First-principles data

r²SCAN+rVV10 predicts that Ba2Pd4GeBi3 (space group P-4m2) has a computed SOC-corrected band gap of 0.00 eV.
r²SCAN gives Bi2ZnTiO6 (space group Amm2) (remark: has imaginary modes; without LO-TO splitting) an ω$_{max}$(Γ) of 714 cm^-1.
G0W0@r²SCAN predicts that LiBO$_2$ (space group Cmc2$_1$, #36) has a computed direct–fundamental quasiparticle gap difference (G₀W₀, electron–hole interaction neglected) of 0.00 eV.
rev-vdW-DF2 gives AuTlCl$_4$ (space group C2/m, #12) an atomic volume of 29.2 Å^3/atom. Experiment gives AuTlCl4 (C2/c) a volume of 28.26 Å³/atom (diffraction).
r²SCAN gives Na$_2$CePaS$_4$ (space group P2/m, #10) an avg. Bader vol. (Na) of 9.5 Å^3, an avg. Bader vol. (Ce) of 20.6 Å^3, an avg. Bader vol. (Pa) of 21.6 Å^3 and an avg. Bader vol. (S) of 33.0 Å^3.
r²SCAN gives VMoSb4 (space group Cm) (remark: without LO-TO splitting) an ω$_{max}$(Γ) of 277 cm^-1.
SevenNet-0 (machine-learned potential) predicts that CrTi$_2$NbN$_4$ (space group R3m, #160) has a ΔE$_f$ of -1.21 eV per atom.
r²SCAN gives ordered Cu$_3$Ta$_{0.6}$Nb$_{0.4}$S$_4$ (space group P$\bar{4}$2m, #111) an effective mass of electrons in the (001) plane of 1.2 m_e.
r²SCAN predicts that ZnBeSe$_2$ (space group Pmn2$_1$, #31) has an effective mass of electrons along the crystallographic b axis of 0.24 m_e, an electron effective mass along the a axis of 0.37 m_e and a m$_e$* along c of 0.85 m_e.
r²SCAN+rVV10 and r²SCAN predicts that Ba$_2$LaInSe$_5$ (space group Cmc2$_1$, #36) has a maximum thickness-shear electromechanical coupling coefficient k² of 1.8 %, a maximum e$_{31}$,f of 0.29 C/m2 and a largest piezoelectric energy harvesting (PEH) figure of merit of 0.77 GPa.
HSE03 gives HfZr$_3$CN$_3$ (space group Pm$\bar{3}$m, #221) a computed bandgap energy of 0.00 eV.
r²SCAN+SOC predicts that ScNi$_4$Au (space group F$\bar{4}$3m, #216) (+2.4% [111] uniaxial strain) has an average DOS within approximately ±0.2 eV of the Fermi level of 0.956 states/eV per atom, a strain energy E$_s$ of 5.151 meV per atom and a uniaxial tensile stress (negative in compression) of 5.418 GPa.
RPA+ on r²SCAN's orbitals predicts that Ta interstitial migration in AlAs (zinc-blende, q = +2, unpaired electrons: 3) (remark: If the spin changes on the way, to 1 unpaired electrons, the barrier in r2SCAN could be as low as 2.27 eV; If the spin changes on the way, to 1 unpaired electrons, the barrier in HSE06 could be as low as 2.34 eV) has a three-dimensional diffusion barrier of 2.56 eV.
HSE gives a P antisite on the Al site (PAl) in ordered In$_{0.5}$Al$_{0.5}$P (space group P$\bar{4}$m2, #115) a FWHM at 300 K of the luminescence from electron capture by a centre of charge +2 of 0.33 eV.
HSE predicts that ZnSnP$_2$ (110) [I$\bar{4}$2d] covered by InP (110) [F$\bar{4}$3m] (remark: not checked against measurements) has a VBO (InP − ZnSnP$_2$) of -0.03 eV and a CBO (InP − ZnSnP$_2$) of -0.36 eV.
r²SCAN gives W2CoRh (space group P4/mmm) a principal component of the electric field gradient at the rhodium site of -0.46 ×10²¹ V/m² and a η$_Q$(Rh) of 0.00.
r²SCAN+SOC gives Ti$_5$Mg$_3$ (space group Cmmm, #65) an atomic volume of 18.5 Å^3/atom.
GGA-PBEsol predicts that VPdNi$_2$Ge$_2$ (space group P4mm, #99) has an average DOS within approximately ±0.2 eV of the Fermi level of 0.938 states/eV per atom, a Hill shear modulus of 55.68 GPa, an isotropic Young's modulus in the Voigt–Reuss–Hill (VRH) scheme of 151.8 GPa, a C$_{11}$ of 221.7 GPa, a C$_{12}$ of 159.3 GPa and a C$_{13}$ of 156.7 GPa.
HSE predicts that wurtzite BeS (space group P6$_3$mc, #186) has a computed bandgap energy of 4.65 eV. As measured, BeS (F-43m) has a band gap of 5.5 eV.
r²SCAN+rVV10 shifted to the HSE06 gap gives MgGa$_2$SnAs$_4$ (space group I$\bar{4}$2m, #121) an ordinary index n$_o$ at 589 nm (E ⊥ c) of 3.82 and a refractive index n in the crystallographic c direction at λ = 589 nm of 3.88.
rMS-RPBEl gives Mn$_3$IrRhSe$_8$ (space group Cm, #8) (at p = 4 GPa) (remark: not the ground state) an average DOS within approximately ±0.4 eV of the Fermi level of 0.477 states/eV per atom, a DOS spin polarization near E$_F$ of 12.41 % and a maximum atom-resolved spin moment of 3.689 Bohr magnetons.
r²SCAN and r²SCAN+rVV10 predicts that La$_2$SeS$_2$ (space group Immm, #71) has an optical permittivity ε$_{opt}$ of 5.24, an ionic dielectric constant of 7.61, a refraction index of 2.29, a birefringence of 0.130, a below-gap reflectance of 0.154 and an α$_e$ of 23.0 Å³ per formula unit.
r²SCAN+rVV10 predicts that Fm-3m AcH2(111) on Fm-3m Cs2ZrCl6(111) has a closest atomic contact across the interface of 2.91 angstrom and an interface dipole of -0.838 eV.
r²SCAN gives AuOCl (space group R$\bar{3}$, #148) an ε$_s$ of 6.6.